Q: What does r2SCAN+rVV10 give for HgCdS2 (space group Pna21)?
A: The isochoric heat capacity (50 K) is 40.0 J/(mol K), the isochoric heat capacity (100 K) is 63.2 J/(mol K), the isochoric heat capacity (200 K) is 86.0 J/(mol K), the isochoric heat capacity (298 K) is 93.2 J/(mol K), the isochoric heat capacity (600 K) is 98.0 J/(mol K) and the isochoric heat capacity (1000 K) is 99.2 J/(mol K).

Task: estimate the r2SCAN+U result for GeMnO5Y (space group P-1).
Answer: isochoric heat capacity (50 K) 20.0 J/(mol K), isochoric heat capacity (100 K) 60.0 J/(mol K), isochoric heat capacity (200 K) 117.6 J/(mol K), isochoric heat capacity (298 K) 148.8 J/(mol K), isochoric heat capacity (600 K) 183.2 J/(mol K) and isochoric heat capacity (1000 K) 193.6 J/(mol K)

Task: estimate the DFT (r2SCAN) result for Ca(HSeO3)2·H2O (space group P-1).
Answer: isochoric heat capacity (50 K) 45 J/(mol K), isochoric heat capacity (100 K) 102 J/(mol K), isochoric heat capacity (200 K) 171 J/(mol K), isochoric heat capacity (298 K) 213 J/(mol K), isochoric heat capacity (600 K) 274 J/(mol K) and isochoric heat capacity (1000 K) 305 J/(mol K)

Q: What does r2SCAN+rVV10 give for AgGaTe3Zn (space group Cm)?
A: The isochoric heat capacity (50 K) is 69.0 J/(mol K), the isochoric heat capacity (100 K) is 114.0 J/(mol K), the isochoric heat capacity (200 K) is 138.6 J/(mol K), the isochoric heat capacity (298 K) is 144.6 J/(mol K), the isochoric heat capacity (600 K) is 148.2 J/(mol K) and the isochoric heat capacity (1000 K) is 149.4 J/(mol K).

Task: estimate the r2SCAN+U result for brownmillerite Fe2O5Sr2 (space group Ima2).
Answer: isochoric heat capacity (50 K) 31.5 J/(mol K), isochoric heat capacity (100 K) 85.5 J/(mol K), isochoric heat capacity (200 K) 153.0 J/(mol K), isochoric heat capacity (298 K) 183.6 J/(mol K), isochoric heat capacity (600 K) 212.4 J/(mol K) and isochoric heat capacity (1000 K) 219.6 J/(mol K)

Task: estimate the DFT (r2SCAN) result for Li4TlF7 (space group F-43m).
Answer: isochoric heat capacity (50 K) 49 J/(mol K), isochoric heat capacity (100 K) 109 J/(mol K), isochoric heat capacity (200 K) 198 J/(mol K), isochoric heat capacity (298 K) 242 J/(mol K), isochoric heat capacity (600 K) 283 J/(mol K) and isochoric heat capacity (1000 K) 293 J/(mol K)

Task: estimate the DFT (r2SCAN) result for Heusler InNi2Zr.
Answer: isochoric heat capacity (50 K) 34.0 J/(mol K), isochoric heat capacity (100 K) 70.8 J/(mol K), isochoric heat capacity (200 K) 90.8 J/(mol K), isochoric heat capacity (298 K) 95.6 J/(mol K), isochoric heat capacity (600 K) 98.8 J/(mol K) and isochoric heat capacity (1000 K) 99.2 J/(mol K)

Task: estimate the DFT (r2SCAN) result for K2Ca(SO4)2·H2O (space group P21/m).
Answer: isochoric heat capacity (50 K) 67 J/(mol K), isochoric heat capacity (100 K) 139 J/(mol K), isochoric heat capacity (200 K) 211 J/(mol K), isochoric heat capacity (298 K) 258 J/(mol K), isochoric heat capacity (600 K) 330 J/(mol K) and isochoric heat capacity (1000 K) 363 J/(mol K)

Q: What does DFT (r2SCAN) give for zircon-type HoO4P?
A: The isochoric heat capacity (50 K) is 13.2 J/(mol K), the isochoric heat capacity (100 K) is 40.2 J/(mol K), the isochoric heat capacity (200 K) is 76.8 J/(mol K), the isochoric heat capacity (298 K) is 99.0 J/(mol K), the isochoric heat capacity (600 K) is 129.6 J/(mol K) and the isochoric heat capacity (1000 K) is 141.6 J/(mol K).
Experiment gives it a heat capacity of 102.1 J/(mol K) (298.15 K, fit to adiabatic and scanning calorimetry).

Q: What does DFT (r2SCAN) give for ScVO4 (space group P2/c)?
A: The isochoric heat capacity (50 K) is 10.2 J/(mol K), the isochoric heat capacity (100 K) is 37.8 J/(mol K), the isochoric heat capacity (200 K) is 83.4 J/(mol K), the isochoric heat capacity (298 K) is 108.6 J/(mol K), the isochoric heat capacity (600 K) is 136.2 J/(mol K) and the isochoric heat capacity (1000 K) is 144.6 J/(mol K).

Q: What does DFT (r2SCAN) give for CaFMgO4P (space group C2/c)?
A: The isochoric heat capacity (50 K) is 17.6 J/(mol K), the isochoric heat capacity (100 K) is 53.6 J/(mol K), the isochoric heat capacity (200 K) is 107.2 J/(mol K), the isochoric heat capacity (298 K) is 137.6 J/(mol K), the isochoric heat capacity (600 K) is 176.8 J/(mol K) and the isochoric heat capacity (1000 K) is 190.4 J/(mol K).

Q: What does r2SCAN+rVV10 give for CrS6Ti2 (space group C2/m)?
A: The isochoric heat capacity (50 K) is 30.6 J/(mol K), the isochoric heat capacity (100 K) is 98.1 J/(mol K), the isochoric heat capacity (200 K) is 174.6 J/(mol K), the isochoric heat capacity (298 K) is 199.8 J/(mol K), the isochoric heat capacity (600 K) is 217.8 J/(mol K) and the isochoric heat capacity (1000 K) is 222.3 J/(mol K).